Simulation summary

With DFT-r2SCAN, we obtain for MgCoRh2C (magnesium cobalt rhodium carbide) in P4/mmm, no. 123 a logarithmic volume derivative of the magnetic moment of 2.19 and an incompressibility K of 194 GPa. Calculations on BaRh2Sb (barium rhodium antimonide) in R-3m, no. 166 with r2SCAN+rVV10 yield a formation energy of -0.60 eV atom⁻¹. With PET-OMat-S (machine-learned potential), we obtain for the Ir-Ni-Pt-Cu compound Ir2NiPtCu6 in Pm, no. 6 a bulk modulus B_0 of 191 GPa. With DFT-r2SCAN, we obtain for Hg2GeTe4 in I-4, no. 82 (temperature: 300) a lattice thermal conductivity along the most conductive direction at 300 K (BTE, r2SCAN) of 1.18 W/(m·K), a mean κ_lat at 300 K with no phonon–isotope scattering (r2SCAN phonon BTE) of 1.06 W/(m·K), a relative weight of four-phonon processes in the scattering of heat-conducting phonons at 300 K (r2SCAN Boltzmann transport) of 15.8 %, a cutoff MFP giving half of the total lattice thermal conductivity at 300 K by the BTE with the r2SCAN meta-GGA of 67.0 nm, a κ_L along a at 300 K (BTE, r2SCAN) of 1.18 W/(m·K) and a lattice thermal conductivity along the b axis at 300 K (BTE, r2SCAN) of 1.18 W/(m·K). In experiments on Hg2GeTe4 (I-4), the thermal conductivity is 1 W/(m K) (polycrystal, 323 K, less the electrons' part). Calculations on the (100) surface of B2 ScRh in Pm-3m, no. 221 (terminated by half a plane of Sc, with Rh beneath) with DFT-r2SCAN yield a mean of the two principal surface stresses (tension positive) of 4.2 N/m. With DFT-r2SCAN, we obtain for the Np-Fe-Rh compound NpFeRh2 in P4/mmm, no. 123 an interband ε_2 averaged over 800–2500 nm of 30. Calculations on the (110) surface of Ir-Rh-In compound IrRhIn2 in Fm-3m, no. 225 (thickness t = 4.5 Å) with DFT-PBEsol yield a work function Φ of 4.70 eV. With r2SCAN+rVV10, we obtain for a tetragonal CuGaS2(101)/orthorhombic CdP2(110) junction an ideal work of separation of 1.17 J/m2, a smallest cross-interface atomic separation of 2.26 angstrom and an interfacial dipole of 0.628 eV. With r2SCAN+rVV10, we obtain for a-Hf0.6Al0.25Sc0.15O0.72N0.72 (remark: a learned potential made the glass) an ε_∞ of 5.41 and an ε_s of 22.8. With optB88-vdW, we obtain for L12 VPd3 (+1.6% biaxial strain parallel to (111)) (remark: not the ground state; doubtful) an energy difference ΔE with respect to the unstrained lattice of 7.715 meV/atom. Calculations on K3NaO2 in P-4m2 with HSE06+BSE yield an electron–hole binding energy of the lowest direct excitonic state of 0.712 eV. With r2SCAN+rVV10, we obtain for a tetragonal La2O2Te(101)/hexagonal MoTe2(0001) junction an ideal work of separation of 0.406 J/m2, a smallest cross-interface atomic separation of 3.41 angstrom and an interfacial dipole of -1.35 eV. With AMSET without the carriers' screening of phonons (r2SCAN's bands fitted to HSE06's, with spin-orbit coupling), we obtain for Rh2Sn3S3 (rhodium tin sulfide) in R-3, no. 148 a hole mobility at 600 K (AMSET) of 130 cm2/V·s, an AMSET-calculated p-type power factor maximized over carrier concentration at 600 K of 9.7 μW/(cm K²), a Seebeck coefficient calculated with AMSET at 600 K and a hole concentration of 10¹⁹ cm⁻³ of 221 uV/K, a dimensionless figure of merit at 600 K, optimized over hole concentration, for an assumed phonon thermal conductivity of 0.42, an AMSET hole mobility along the second-best axis at 600 K of 126 cm2/V·s and a polar optical phonon scattering rate of holes in the pure crystal at 600 K of 45.8 per ps. With DFT-r2SCAN, we obtain for CsCu3Sc2S5 (cesium copper scandium sulfide) in Cmcm, no. 63 a hole effective mass along [100] of 0.72 m0, a m*_h,∥c of 1.0 m0 and a hole mass along the b-axis of 3.0 m0. With DFT-r2SCAN, we obtain for the Er-Cu-Al compound ErCu4Al8 in I4/mmm, no. 139 an interband ε_2 at 3 eV of 22 and an interband ε_2 at 5 eV of 6.4. With r2SCAN+rVV10, we obtain for HgGe2S2 in R-3m, no. 166 an energy above the hull (EAH) of 58 meV/atom, a cohesion energy of 3.19 eV atom⁻¹, a density of 5.88 g/cm³ and a SOC-corrected formation energy of -0.166 eV atom⁻¹.